Simulation summary

| Compound | Space group | System | Method | Remark | Result | experiment |
|---|---|---|---|---|---|---|
| ZrCuSiP | P4/nmm | Zn_{Cu} center, substitution level 1/8 | GGA-PBEsol | - | average DOS within approximately ±0.4 eV of the Fermi level 0.236 states/eV per atom | - |
| Ta7Mo | Pmmm | - | r²SCAN | - | σ_abs/V for a small spherical nanoparticle in water at λ = 400–700 nm 16 μm²/μm³; σ_abs/V for a small spherical nanoparticle in water at λ = 700–1350 nm 4.7 μm²/μm³ | - |
| MgHfO3 | R3c | holes | HSE06 with spin–orbit coupling | - | Seebeck coefficient at room temperature and a carrier concentration of 1e+18 cm⁻³ 711 μV K⁻¹; Seebeck coefficient at room temperature and a carrier concentration of 1e+19 cm⁻³ 513 μV K⁻¹; Seebeck coefficient at room temperature and a carrier concentration of 1e+20 cm⁻³ 318 μV K⁻¹; Seebeck coefficient at room temperature and a carrier concentration of 1e+21 cm⁻³ 154 μV K⁻¹ | - |
| monoclinic hafnium oxide | P2_1/c | Sc_{Hf}–F_{i} center | r²SCAN | the host may rearrange around Sc_Hf–F_i(-1); Sc_Hf–F_i can rearrange into a lower defect | (-/2-) thermodynamic transition level above the valence band edge 0.93 eV | - |
| TeI4 (tellurium tetraiodide) | I4_1/amd | - | r²SCAN | - | cohesive energy (Ec) 1.60 eV atom⁻¹ | - |
| Sc3Mg12Zr | P4/mmm | - | r²SCAN | - | Sc 3d electron count per atom (filled states) 2.2; Sc 3d-band center vs. EF (occupied states) -0.82 eV; Zr 4d electron count per atom (filled states) 3.9; Zr 4d-band center vs. EF (occupied states) -0.99 eV | - |
| TiNiPd2Pt2 | Pmc21 | - | r²SCAN | - | magnitude of e²qQ/h at the Ni site 9.05 MHz; highest-frequency Ni NQR line 4.93 MHz | - |
| CaPd5Ga2 | Immm | - | r²SCAN | - | nearest-neighbour bond length d(Pd–Ga) 2.43 Å; nearest-neighbour bond length d(Ca–Pd) 3.23 Å | - |
| FrSbF6 | R-3 | - | r²SCAN | - | distance to the convex hull 0.0 meV atom⁻¹; density 5.01 g/cm³; formation enthalpy with spin-orbit coupling -2.775 eV atom⁻¹ | - |
| NbN(10-10) [P-6m2]/FeSe2(101) [Pnnm] | - | - | r²SCAN+rVV10 | this method failed a lab check: work of separation | interface separation energy 0.586 J m⁻² | - |
| Ta3Ni2 | I4/mmm | - | r²SCAN | - | enthalpy of formation -0.16 eV atom⁻¹ | - |
| MgZnPdO4 | Imma | at 300 K | r²SCAN | - | median mean free path of heat-carrying phonons 180 nm; v_median of heat-carrying phonons 3.5 km/s; median phonon lifetime (heat-carrying modes) 40 ps | - |
| CuGaTeSe | Cc | - | HSE06 with spin–orbit coupling | - | relaxation-time-normalized electrical conductivity of the undoped crystal along its most conductive axis at 900 K 0.0017 ×10¹⁸ per Ω m s; undoped σ/τ along the second-best conducting axis at 900 K 0.0015 ×10¹⁸ per Ω m s; smallest eigenvalue of the σ/τ tensor at zero doping and 900 K 0.0014 ×10¹⁸ per Ω m s | - |
| NaRhZrO4 | Imma | Na_{Rh} center | DD-RSH-CAM | further charges may be stable | (-/2-) thermodynamic transition level above the valence band edge 1.72 eV; (-/2-) thermodynamic transition level below the conduction band edge 3.01 eV | - |
| Y3Cu2Al | P4/mmm | - | r²SCAN | - | imaginary part of the interband dielectric function at 3 eV 11; imaginary part of the interband dielectric function at 5 eV 7.3 | - |
| LaTa3O9 | Pnma | holes | r²SCAN with spin–orbit coupling | - | (PF/τ)_max (300 K) 6.9 ×10¹⁰ W/(m K² s); (PF/τ)_max (600 K) 16 ×10¹⁰ W/(m K² s); (PF/τ)_max (900 K) 20 ×10¹⁰ W/(m K² s) | - |
| NbSbO4 | Cm | - | r²SCAN shifted to the HSE06 gap | - | n (E ∥ c, λ = 589 nm) 2.13; n (E ∥ b, λ = 589 nm) 2.16; n(589 nm) for E ⊥ bc 2.25 | NbSbO4 (stibiocolumbite, Pna21): refractive index = 2.4588 (single crystal, at 589 nm, greatest principal value), refractive index = 2.42 (at 589 nm, least principal value) |
| Sr2Al2O5 | Ima2 | - | r²SCAN | - | K0 140 GPa | - |
| Cu2HgSiS4 | I-42m | - | r²SCAN with spin–orbit coupling | The undoped crystal's own electrons and holes change the coefficient by 10 μV/K or more up to 10¹⁸ per cm³ at 600 K and up to 10¹⁹ at 900 K, and the second set's often at heavier doping and lower temperature too. Those values, of which some even have their sign reversed, hang on the gap, and on giving electrons and holes the same relaxation time. r2SCAN usually makes a gap too narrow. HSE06 gives these bands a gap of 1.56 eV | conductivity-to-relaxation-time ratio (undoped, a direction, 600 K) 0.011 ×10¹⁸ per Ω m s; conductivity-to-relaxation-time ratio (undoped, a direction, 900 K) 0.20 ×10¹⁸ per Ω m s; undoped electrical conductivity over relaxation time along the c axis at 600 K 0.0074 ×10¹⁸ per Ω m s; undoped electrical conductivity over relaxation time along the c axis at 900 K 0.12 ×10¹⁸ per Ω m s | - |
| ZnNiF6 | R-3 | at 300 K | r²SCAN+U | - | κ_lat 6.5 W/(m K); kL (no isotope scattering) 6.5 W/(m K); κph with boundary scattering for 100 nm grains 4.7 W/(m K); thermal diffusivity due to phonons 2.2 mm²/s; heat capacity at constant volume (Cv) 3.00 MJ/(m³ K); anharmonic phonon linewidth as a percentage of phonon frequency (weighted by heat capacity) 2.6 | - |
| In3GaO6 | R-3 | - | r²SCAN | - | shear modulus 71 GPa; Young's modulus E 189 GPa | - |
| C10H24Cu2N4O8 | P-1 | 4 GPa | LDA+U | not the ground state | calculated VBM–CBM gap 1.23 eV | - |
| Mn2WGe | I4/mmm | - | r²SCAN | - | Ge-site Vzz 9.72 ×10²¹ V/m²; asymmetry parameter η of the Ge EFG tensor 0.00; magnitude of e²qQ/h at the Ge site 46.1 MHz; highest-frequency Ge NQR line 7.68 MHz | - |
| BaGd2Se4 | Pnma | - | r²SCAN+rVV10 | - | Nv at room temperature 2.4e+19 per cm³; splitting between the top valence band and the next same-spin band 0.04 eV; depth of the opposite-spin valence-band top below the VBM 0.03 eV | - |
| Pt2Te3 | R-3m | - | LDA | - | volume 22.9 Å³ per atom | volume = 23.54 Å³/atom (diffraction) |
| Ag7Au2 | I4/mmm | - | PET-OMat-S (machine-learned potential) | - | modulus of rigidity (Hill average) 21.83 GPa; Young's modulus (Voigt–Reuss–Hill average) 60.89 GPa; elastic tensor component C11 130.6 GPa; elastic tensor component C12 67.21 GPa; elastic tensor component C13 89.54 GPa; elastic tensor component C33 113.4 GPa | - |
| cubic barium titanate | Pm-3m | - | r²SCAN+rVV10 | - | density 6.13 g/cm³; decomposition energy ΔEd (compound minus competing phases) 5 meV atom⁻¹; atomisation energy per atom 6.62 eV atom⁻¹ | density = 6.02 g/cm³ (cubic) |
| GdPdTl | P-62m | - | r²SCAN | - | ρλ along the worst axis 26.3 ×10⁻¹⁶ Ω m²; transport spin polarization 1 % | - |
| LiTiF5 | C2/c | S on F's site, site 4e at 0 0.93 0.25 | HSE | further charges may be stable | (3+/+) thermodynamic transition level above the valence band edge 3.62 eV; (3+/+) thermodynamic transition level below the conduction band edge 2.75 eV; (+/0) thermodynamic transition level above the valence band edge 3.76 eV; (+/0) thermodynamic transition level below the conduction band edge 2.62 eV; (0/-) thermodynamic transition level above the valence band edge 4.36 eV; (0/-) thermodynamic transition level below the conduction band edge 2.01 eV | - |
| CdZnTe2(100) [P-4m2] [zincblende (110)]/C(110) [Fd-3m] heterojunction | - | - | r²SCAN+rVV10 with HSE06 band edges | - | conduction band offset of CdZnTe2 with respect to C -3.58 eV | - |
| K4B10O15(OH)4 | C2/c | - | r²SCAN | - | hole effective mass along b 19 m0 | - |
| wurtzite zinc sulfide | P6_3mc | C_{i} center | r²SCAN, against HSE06's band edges | - | acceptor level position above Ev 2.30 eV; trap depth of the deepest defect level, relative to the nearest band edge 1.54 eV | - |